formula; symmetry; system; theory; result; experiment
brannerite-type magnesium metavanadate; C2/m; substitutional silicon on the vanadium site; r²SCAN with HSE06 band edges; "no. of unpaired electrons for defect charge +2 1; no. of unpaired electrons for defect charge +1 0.00; no. of unpaired electrons for defect charge 0 1; no. of unpaired electrons for defect charge -1 0.00"; -
YMg₂Pd₄Sn; R3̄m; -; r²SCAN; "shortest Pd–Sn distance 2.71 angstrom; shortest Mg–Pd distance 2.72 angstrom; shortest Y–Pd distance 2.88 angstrom"; -
C₂ClNO; P1̄; under 6 GPa pressure; PET-OMAD-S+D3(BJ) (machine-learned potential); lowest optical-branch frequency at the BZ center (negative for an imaginary mode) 112.7 cm^-1; -
Rb₂NpBr₄F₂; C2/m; -; r²SCAN+U; "EFG tensor eigenvalue V_zz for Rb 1.98 ×10²¹ V/m²; electric field gradient asymmetry η at the rubidium nucleus 0.60; Rb quadrupolar coupling magnitude 6.38 MHz; highest nuclear quadrupole resonance frequency of rubidium 3.37 MHz; EFG tensor eigenvalue V_zz for Br 11.6 ×10²¹ V/m²; electric field gradient asymmetry η at the bromine nucleus 0.65"; -
V₀.₅Rh₀.₅O₂; Pmma; random substitutional alloy; r²SCAN+U; "alloy mixing energy E_mix 11.0 meV atom⁻¹; ΔH_mix/[x(1 − x)] 0.132 eV per shared site; net spin moment m_s 0.23 Bohr magnetons per atom; crystal density 5.95 g/cm^3; relative volume of mixing ΔV_mix/V_Vegard 0.1 %"; -
B2 ruthenium aluminide; Pm3̄m; -; optB86b-vdW; "isotropic shear modulus 109 GPa; isotropic modulus of elasticity E 279 GPa; orientation-averaged Poisson's ratio 0.281; second-order elastic constant C11 329 GPa; second-order elastic constant C12 155 GPa; second-order elastic constant C13 155 GPa"; shear modulus = 106 GPa (polycrystal, experimental column of Table 8), Young's modulus = 267 GPa, Poisson's ratio = 0.28 (polycrystal, experimental column of Table 8)
2H-silver indium oxide; P6₃/mmc; (112̄0) face, terminated by AgInO₂ over AgInO₂, from the bulk band edges; r²SCAN; E_vac − E_VBM 5.21 eV; -
bilayer Sr₂CoO₂Br₂; -; -; r²SCAN+rVV10; "ideal work of separation 0.347 J/m2; shear stiffness 42.7 GPa/nm; interlayer distance between facing atomic planes 2.41 angstrom"; -
ordered W₀.₂₅Mo₀.₇₅Se₂; P6̄m2; -; r²SCAN; "fixed-lattice dE_CBM/dT at room temperature -0.17 meV/K; conduction band edge shift due to zero-point motion in a fixed cell -26 meV; fixed-lattice ΔE_CBM(300 K) -60 meV"; -
ZrTi₂V; P4/mmm; -; r²SCAN; "unscreened free-electron (Drude) plasma energy 3.80 eV; lowest principal unscreened plasma frequency 3.38 eV; lowest-energy plasmon 9.15 eV; fraction of incident sunlight absorbed by an opaque specimen 42 %; daylight transmittance of a 10 nm film 24 %; hyperbolic spectral bandwidth Δ(ħω) 0.00 eV"; -
C5H5ClIN; P21/m; -1.5% uniaxial strain along [001]; r²SCANh; theoretical smallest valence-to-conduction band gap at the same k-point 3.045 eV; -
Ag₁₅AuIn₄; P4/mmm; -; r²SCAN; "unscreened free-electron (Drude) plasma energy 7.61 eV; lowest principal unscreened plasma frequency 7.06 eV; LSPR quality factor −ε′/ε″ (λ = 633 nm) 2.9; fraction of incident sunlight absorbed by an opaque specimen 14 %; daylight transmittance of a 10 nm film 40 %; hyperbolic spectral bandwidth Δ(ħω) 0.00 eV"; -